Formula  Symmetry  Functional  Atomic volume [Å^3/atom]  experiment
tetragonal MnPt5Zn4  P4/mmm  DFT (PBEsol)  14.1  -
monoclinic MgCd3Zn2Te6  Cm  r2SCAN meta-GGA  32.7  -
Sc2HfRh5B2  P4/mbm  r2SCAN meta-GGA  13.9  -
monoclinic C4H6N6O3  C2/c  r2SCAN+D3(BJ)  9.4  volume 9.76 Å³/atom (100 K, diffraction)